{"compound": "GeSiC2", "space_group": "R3m", "system": "+2% biaxial strain in the (0001) plane", "method": "PBE0@PBE", "calculated lowest direct band-gap energy E_dir [eV]": 3.580}
{"compound": "PbF2", "space_group": "Fm-3m", "system": "at 5 GPa", "method": "GW (G0W0 from PBEsol)", "calculated lowest direct band-gap energy E_dir [eV]": 6.583, "lab value": "PbF2 (Fm-3m) at ambient pressure: band gap = 5.84 eV (298 K, reflectance)"}
{"compound": "Al1 In1 N2", "space_group": "R3m, #160", "system": "+0.8% biaxial strain in the (0001) plane", "method": "DFT (PBE)", "calculated lowest direct band-gap energy E_dir [eV]": 0.871, "lab value": "Al0.5In0.5N (alloy, wurtzite, P63mc): optical gap = 2.56 eV (film, sputtered on sapphire, degenerate n-type 10^20-10^21 cm-3, Burstein-Moss shifted)"}
{"compound": "KYTe2", "space_group": "R-3m", "system": "on the lattice of KLaTe2", "method": "GW (G0W0 from PBEsol)", "calculated lowest direct band-gap energy E_dir [eV]": 3.257}
{"compound": "K2S", "space_group": "Fm-3m", "method": "mBJ", "calculated lowest direct band-gap energy E_dir [eV]": 5.287}
{"compound": "Ge1 N4 Si2", "space_group": "P2₁/m, #11", "system": "-1% biaxial strain in the (010) plane", "method": "HSE06@PBE", "calculated lowest direct band-gap energy E_dir [eV]": 5.568}
{"compound": "hexagonal diamond Si", "space_group": "P6₃/mmc, #194", "system": "at 4 GPa", "method": "mBJ", "calculated lowest direct band-gap energy E_dir [eV]": 1.856, "lab value": "Si (Fd-3m) at ambient pressure: smallest direct gap = 3.4 eV (298 K, at Γ)"}
{"compound": "Ge1 S1", "system": "two-dimensional (2D) nanosheet, on the lattice of SnS", "method": "PBE+SOC", "calculated lowest direct band-gap energy E_dir [eV]": 1.854}
{"compound": "NaCl-type CaTe", "system": "-1% biaxial strain in the (001) plane", "method": "GW (G0W0 from PBE)", "calculated lowest direct band-gap energy E_dir [eV]": 3.896}
{"compound": "ZnSiN2", "space_group": "P3m1", "method": "mBJ", "calculated lowest direct band-gap energy E_dir [eV]": 1.365}
{"compound": "antifluorite Rb₂S", "system": "+2.25% uniaxial strain along [001]", "method": "GW (G0W0 from LDA)", "calculated lowest direct band-gap energy E_dir [eV]": 3.853}
{"compound": "cubic KTaO₃", "method": "GW (G0W0 from PBE)", "calculated lowest direct band-gap energy E_dir [eV]": 3.943, "lab value": "smallest direct gap = 4.35 eV (single crystal, spectroscopic ellipsometry)"}
{"compound": "HfZr2O6", "space_group": "I4/mmm", "method": "DFT (PBE)", "calculated lowest direct band-gap energy E_dir [eV]": 3.574}
{"compound": "Ge2 Se1 Te1", "space_group": "R3̄m, #166", "method": "HSE06@PBE", "calculated lowest direct band-gap energy E_dir [eV]": 0.615}
{"compound": "T2-MgAl2C2", "space_group": "P-3m1", "system": "-1% uniaxial strain along [11-20]", "method": "HSE06@PBE", "calculated lowest direct band-gap energy E_dir [eV]": 3.860}
{"compound": "cubic BaF2", "space_group": "Fm-3m", "system": "at 8 GPa", "method": "GW (G0W0 from PBEsol)", "calculated lowest direct band-gap energy E_dir [eV]": 10.36, "lab value": "BaF2 (Fm-3m) at ambient pressure: smallest direct gap = 11.0 eV (far-UV reflectance)"}
{"compound": "N1 S1 Ta1", "space_group": "P2₁/c, #14", "method": "hybrid DFT (HSE06)", "calculated lowest direct band-gap energy E_dir [eV]": 0.643}
{"compound": "Ba1 O6 Pb1 Zr2", "space_group": "Pmm2, #25", "system": "-0.5% uniaxial strain along [010]", "method": "HSE06@PBE", "calculated lowest direct band-gap energy E_dir [eV]": 5.093}
{"compound": "zinc-blende InP", "space_group": "F4̄3m, #216", "method": "hybrid DFT (HSE06)", "calculated lowest direct band-gap energy E_dir [eV]": 1.465, "lab value": "band gap = 1.35 eV (cubic (-43m))"}
{"compound": "Be1 Cd1 Te3 Zn1", "space_group": "P3m1, #156", "method": "DFT (PBEsol)", "calculated lowest direct band-gap energy E_dir [eV]": 1.154}
{"compound": "perovskite BaSnO₃", "system": "at 10 GPa", "method": "DFT (PBE)", "calculated lowest direct band-gap energy E_dir [eV]": 1.709, "lab value": "BaSnO3 (cubic perovskite, Pm-3m) at ambient pressure: smallest direct gap = 3.5 eV (approximate)"}
{"compound": "Bi2 K1 Li1 O6", "space_group": "R32, #155", "method": "HSE06@PBE", "calculated lowest direct band-gap energy E_dir [eV]": 0.901}
{"compound": "Al2 As1 In1 P2", "space_group": "P3m1, #156", "method": "HSEsol", "calculated lowest direct band-gap energy E_dir [eV]": 1.855}
{"compound": "Ba1 Cu2 Se2", "space_group": "I4/mmm, #139", "method": "PBEsol+U", "calculated lowest direct band-gap energy E_dir [eV]": 0.556, "lab value": "Ba1 Cu2 Se2 (Pnma): band gap = 1.63 eV (diffuse reflectance)"}
{"compound": "Ge1 O2", "space_group": "I4₁/amd, #141", "method": "GW (G0W0 from PBE)", "calculated lowest direct band-gap energy E_dir [eV]": 5.160, "lab value": "Ge1 O2 (rutile, P42/mnm): band gap = 4.68 eV (10 K, optical absorption)"}
{"compound": "Al1 B2 N2 P1", "space_group": "I4̄m2, #119", "system": "-3.6% uniaxial strain along [100]", "method": "rev-vdW-DF2", "calculated lowest direct band-gap energy E_dir [eV]": 1.096}
{"compound": "Pb1 Se1", "system": "two-dimensional (2D) nanosheet", "method": "WC", "calculated lowest direct band-gap energy E_dir [eV]": 2.006}
{"compound": "Hf1 Pd1 Si1", "space_group": "F4̄3m, #216", "method": "hybrid DFT (HSE06)", "calculated lowest direct band-gap energy E_dir [eV]": 2.042}
{"compound": "Al1 Ga2 P3", "space_group": "I4̄m2, #119", "system": "-1.6% biaxial strain in the (001) plane", "method": "HSE06@PBE", "calculated lowest direct band-gap energy E_dir [eV]": 2.631}
{"compound": "As2 K4 Zn1", "space_group": "R3̄m, #166", "system": "at 1.5 GPa", "method": "HSE06@PBE", "calculated lowest direct band-gap energy E_dir [eV]": 1.603}
{"compound": "rock-salt BaSe", "space_group": "Fm-3m", "method": "DFT (LDA)", "calculated lowest direct band-gap energy E_dir [eV]": 1.985, "lab value": "smallest direct gap = 3.66 eV (NaCl type, single crystal, 2 K, direct gap at X point)"}
{"compound": "As1 Br1 Zr1", "system": "two-dimensional (2D) nanosheet", "method": "DFT (r2SCAN)", "calculated lowest direct band-gap energy E_dir [eV]": 2.074}